Crystal & Symmetry & Case & lab value & Functional & Remark & Result \\
\hline
KScP2O7 & P21/c & - & - & r2SCAN meta-GGA & - & bulk modulus 44 GPa \\
Mg2HfV2O6 & Pnma, #62 & v_{V}^{×} & - & r2SCAN+U & - & change of the net moment by a vacancy 1 μB \\
chromium(III) selenide & P-31c, #163 & - & Cr2Se3 (R-3): ordered moment = 2.6 μB (for Cr, 6.5 K, quoted from the magnetic structure study of Adachi et al.) & r2SCAN meta-GGA & - & density of states within about 0.4 eV of the Fermi level 0.161 states/eV per atom; spin polarisation near the Fermi level 89.20 %; largest spin moment on one atom 3.245 μB \\
ThAgAuInAl & P4/nmm, #129 & - & - & r2SCAN meta-GGA & - & magnetic moment 0.0 μB/atom \\
ScPd2Al & P63/mmc & - & - & r2SCAN meta-GGA & - & quadrupole coupling size (Pd) 73.7 MHz; highest NQR line (Pd) 22.1 MHz; field gradient Vzz (Al) 3.38 ×10²¹ V/m²; field gradient's asymmetry (Al) 0.00; quadrupole coupling size (Al) 12.0 MHz; highest NQR line (Al) 3.60 MHz \\
Cu3Au(111)/lanthanum oxide (0001) stack & - & - & - & r2SCAN+rVV10 & - & spacing 2.13 Å \\
TiNbNi2Zn2 & P-3m1 & (10-10) surface, 14.7 Å film & - & HSE12 & doubtful: it includes the strain energy of another functional's geometry & surface energy 2.4 J/m2 \\
BaMgPdSn2 & P4/nmm, #129 & - & - & r2SCAN meta-GGA & - & mean Bader basin volume (Ba) 27.7 Å³; mean Bader basin volume (Mg) 9.0 Å³; mean Bader basin volume (Pd) 24.5 Å³; mean Bader basin volume (Sn) 36.1 Å³ \\
Pt4Ag & I4/m, #87 & - & - & DFT (PBEsol) & - & lowest optical phonon at the zone centre (negative if imaginary) 105.4 cm⁻¹ \\
Sr3YAg4 & P4/mmm, #123 & - & - & r2SCAN meta-GGA & - & mean Bader basin volume (Sr) 21.4 Å³; mean Bader basin volume (Y) 17.6 Å³; mean Bader basin volume (Ag) 35.6 Å³ \\
BaPt & P63/mmc, #194 & electrons as charge carriers & - & r2SCAN + spin-orbit coupling & The undoped crystal's own electrons and holes change the coefficient by 10 μV/K or more up to 10²¹ per cm³ at 300 K, up to 10²¹ at 600 K and up to 10²¹ at 900 K, and the second set's often at heavier doping and lower temperature too. Those values hang on the overlap, and on giving electrons and holes the same relaxation time. HSE06 gives these bands no gap & highest power factor over relaxation time (300 K) 6.3 ×10¹⁰ W/(m K² s); highest power factor over relaxation time (600 K) 20 ×10¹⁰ W/(m K² s); highest power factor over relaxation time (900 K) 26 ×10¹⁰ W/(m K² s) \\
I4/mmm Pt2Si(100) on Pnma BiCuS2(001) & - & - & - & r2SCAN+rVV10 & this method failed a lab check: work of separation & work of separation 1.27 J/m² \\
Y4Pd3Ga & Pmm2, #25 & - & - & r2SCAN meta-GGA & - & reflectance (450 nm) 44 %; reflectance (550 nm) 54 %; reflectance (633 nm) 54 %; reflectance (650 nm) 55 % \\
Sr2MnMoO6 & P1 & - & Sr2MnMoO6 ((NH4)3FeF6 type, Fm-3m): density = 5.516 g/cm³ (X-ray density) & r2SCAN+U & - & energy above hull 23 meV/atom; density 5.67 g/cm³ \\
gallium vanadate & Cmcm, #63 & electrons as charge carriers & - & HSE06 + spin-orbit coupling & - & highest power factor over relaxation time (300 K) 22 ×10¹⁰ W/(m K² s); highest power factor over relaxation time (600 K) 34 ×10¹⁰ W/(m K² s); highest power factor over relaxation time (900 K) 33 ×10¹⁰ W/(m K² s) \\
C7H5NdO7S & P-1, #2 & - & - & r2SCAN+rVV10 & - & electrons per atom (filled shells, Nd 5d) 1.1; band centre from the valence band top (filled shells, Nd 5d) -4.59 eV; electrons per atom (filled shells, H 1s) 0.6; band centre from the valence band top (filled shells, H 1s) -6.34 eV; electrons per atom (filled shells, C 2p) 2.6; band centre from the valence band top (filled shells, C 2p) -4.99 eV \\
FeSbSe & P21/c, #14 & +2.4% biaxial strain in the (001) plane, other dimensions held & - & r2SCAN meta-GGA & - & energy relative to the unstrained cell 18.38 meV/atom; mean in-plane stress, positive in tension 6.499 GPa \\
Ba2Sr3CaMg2Si4O16 & Pm, #6 & hole carriers & - & r2SCAN + spin-orbit coupling & - & Seebeck coefficient at 600 K (doping 1e+18 per cm³) 825 μV/K; Seebeck coefficient at 600 K (doping 1e+19 per cm³) 626 μV/K; Seebeck coefficient at 600 K (doping 1e+20 per cm³) 428 μV/K; Seebeck coefficient at 600 K (doping 1e+21 per cm³) 232 μV/K \\
HfAu2 & I4/mmm, #139 & - & - & r2SCAN meta-GGA & - & magnetic moment 0.1 μB/atom \\
a-Si0.94Zr0.06O1.263N0.491 & - & - & - & r2SCAN+rVV10 & a learned potential made the glass & harmonic heat capacity (100 K) 0.218 J/(g K); harmonic heat capacity (150 K) 0.360 J/(g K); harmonic heat capacity (200 K) 0.485 J/(g K); harmonic heat capacity (250 K) 0.592 J/(g K); harmonic heat capacity (300 K) 0.682 J/(g K); harmonic heat capacity (400 K) 0.819 J/(g K) \\
PtCoO2 & R-3m & - & highest zone-centre phonon = 728 cm⁻¹ (delafossite, A1g, highest of Raman-active modes only, Raman scattering) & PET-OMat-S (machine-learned potential) & without LO-TO splitting & highest zone-center phonon 696 cm-1 \\
a-ZrO2/Ta3Ti interface & - & - & - & r2SCAN meta-GGA & a learned potential made the glass; this method failed a lab check: effective work function on HfO₂ & effective work function 3.833 eV \\
Pr3SnN & Pm-3m, #221 & - & - & r2SCAN meta-GGA & - & width of the hyperbolic range of photon energy 0.00 eV; chroma C* 4; lightness L* 72; redness a* 4; yellowness b* -1; least plasma energy over polarisations 4.15 eV \\
AgSbS3 & R-3, #148 & - & - & r2SCAN+rVV10 & - & hole mass (in the ab plane) 0.58 m_e; hole mass (along c) 6.6 m_e \\